Computed values

| crystal | space group | system | functional | result | measured |
|---|---|---|---|---|---|
| TiIr5 | Cmmm | - | PET-OMat-S (machine-learned potential) | lowest optical phonon frequency at Γ (imaginary shown as negative) 94.64 cm⁻¹ | - |
| NiV2Si2 | #71 | keeping the Nb2NiSi2 lattice | SevenNet-0 (machine-learned potential) | lowest optical phonon frequency at Γ (imaginary shown as negative) 65.07 cm⁻¹ | - |
| ordered YSc0.5In0.5N2 | #65 | ε_[010] = -2%, uniaxial | SevenNet-l3i5 (machine-learned potential) | lowest optical phonon frequency at Γ (imaginary shown as negative) 99.07 cm⁻¹ | - |
| InLiS2 | #160 | - | PET-OMat-S (machine-learned potential) | lowest optical phonon frequency at Γ (imaginary shown as negative) 60.95 cm⁻¹; direction-averaged lattice contribution to the thermal conductivity at 300 K 10.34 W/m-K; lattice thermal conductivity perpendicular to the c axis at 300 K 13.84 W/m-K; κph ∥ c at 300 K 3.325 W/m-K; isotopically pure lattice thermal conductivity κ_pure at 300 K, averaged over x, y and z 10.45 W/m-K | InLiS2 (Pna21): thermal conductivity = 0.076 W/(cm K), thermal conductivity = 7.6 W/(m K) (along c, 300 K) |
| double perovskite TaAlSr2O6 | - | at 8 GPa | PBEsol | lowest optical phonon frequency at Γ (imaginary shown as negative) -56.71 cm⁻¹ | - |
| NbTa2TiC4 | #123 | - | SevenNet-l3i5 (machine-learned potential) | lowest optical phonon frequency at Γ (imaginary shown as negative) 91.72 cm⁻¹ | - |
| Mg6SeTe5 | #146 | (10-10) plane strained biaxially by +2% | PET-OMat-S (machine-learned potential) | lowest optical phonon frequency at Γ (imaginary shown as negative) 42.42 cm⁻¹ | - |
| Li5LaF8 | #119 | - | PET-MAD-S 1.6 (machine-learned potential) | lowest optical phonon frequency at Γ (imaginary shown as negative) -82.11 cm⁻¹ | - |
| Mg2GeO4 | Fd-3m | +1.5% uniaxial strain along [001] | BLYP | lowest optical phonon frequency at Γ (imaginary shown as negative) 188.9 cm⁻¹ | - |
| Ni7Al | I4/mmm | -0.75% biaxial strain in the (100) plane | PBEsol | lowest optical phonon frequency at Γ (imaginary shown as negative) 155.9 cm⁻¹ | - |
| Sc2C | #164 | - | r2SCAN | lowest optical phonon frequency at Γ (imaginary shown as negative) 203.9 cm⁻¹ | - |
| CuMg4S5 | #71 | - | MACE-MPA-0 (machine-learned potential) | lowest optical phonon frequency at Γ (imaginary shown as negative) 38.51 cm⁻¹ | - |
| Ga3InN3As | #8 | (010) plane strained biaxially by +2% | PET-OMat-S (machine-learned potential) | lowest optical phonon frequency at Γ (imaginary shown as negative) 75.23 cm⁻¹ | - |
| InBaLiSb2 | #119 | - | MACE-MPA-0 (machine-learned potential) | lowest optical phonon frequency at Γ (imaginary shown as negative) 43.32 cm⁻¹ | - |
| As2O2Se | I4/mmm | - | optB88-vdW | lowest optical phonon frequency at Γ (imaginary shown as negative) -166.2 cm⁻¹ | - |
| PbSn2Si | #122 | +2% [110] uniaxial strain, lateral dimensions fixed | PBEsol | lowest optical phonon frequency at Γ (imaginary shown as negative) 30.60 cm⁻¹ | - |
| Au4BC | #123 | - | HISS | lowest optical phonon frequency at Γ (imaginary shown as negative) -206.2 cm⁻¹ | - |
| ordered ZnSe0.8Te0.2 | #160 | - | r2SCAN | lowest optical phonon frequency at Γ (imaginary shown as negative) 34.83 cm⁻¹ | - |
| Ca3S2Te | #164 | (0001) plane strained biaxially by -2.25% | r2SCAN | lowest optical phonon frequency at Γ (imaginary shown as negative) 98.73 cm⁻¹; direction-averaged lattice contribution to the thermal conductivity at 300 K 7.577 W/m-K; lattice thermal conductivity perpendicular to the c axis at 300 K 8.154 W/m-K; κph ∥ c at 300 K 6.423 W/m-K; isotopically pure lattice thermal conductivity κ_pure at 300 K, averaged over x, y and z 7.863 W/m-K | - |
| ZnBaO2 | #152 | ε_[1-100] = -2%, uniaxial | PET-MAD-S 1.6 (machine-learned potential) | lowest optical phonon frequency at Γ (imaginary shown as negative) 74.87 cm⁻¹ | - |
| BeCd2ZnSe4 | R3m | - | PET-MAD-S 1.6 (machine-learned potential) | lowest optical phonon frequency at Γ (imaginary shown as negative) 27.94 cm⁻¹ | - |
| ordered Sn0.25Si0.75 | #44 | - | PBEsol | lowest optical phonon frequency at Γ (imaginary shown as negative) 42.39 cm⁻¹ | - |
| Al3AuRu2 | #65 | - | SevenNet-l3i5 (machine-learned potential) | lowest optical phonon frequency at Γ (imaginary shown as negative) 73.58 cm⁻¹ | - |
| In5Sb3S3 | #25 | keeping the In5Sb3Se3 lattice | PBEsol | lowest optical phonon frequency at Γ (imaginary shown as negative) 27.76 cm⁻¹ | - |
| HfPt2Ga | P63/mmc | - | r2SCAN | lowest optical phonon frequency at Γ (imaginary shown as negative) 61.85 cm⁻¹ | - |
| LuMgNS | #123 | - | PET-OMat-S+D3(BJ) (machine-learned potential) | lowest optical phonon frequency at Γ (imaginary shown as negative) -232.3 cm⁻¹ | - |
| Ge3Si11 | #160 | ε_[1-100] = +1.6%, uniaxial | PET-OMat-S (machine-learned potential) | lowest optical phonon frequency at Γ (imaginary shown as negative) 53.15 cm⁻¹ | - |
| GaNi | #63 | - | HISS | lowest optical phonon frequency at Γ (imaginary shown as negative) 61.48 cm⁻¹ | - |
| Ti2SnC | R3m | - | PBEsol | lowest optical phonon frequency at Γ (imaginary shown as negative) 99.02 cm⁻¹ | - |
| GaBr2I | #2 | - | LDA | lowest optical phonon frequency at Γ (imaginary shown as negative) 26.98 cm⁻¹ | - |
| ZrWFe2 | P4/mmm | - | EAM (force field) | lowest optical phonon frequency at Γ (imaginary shown as negative) 128.9 cm⁻¹ | - |
| AgAlSe2 | P3m1 | -0.75% uniaxial strain along [1-100] | r2SCAN | lowest optical phonon frequency at Γ (imaginary shown as negative) 40.92 cm⁻¹ | - |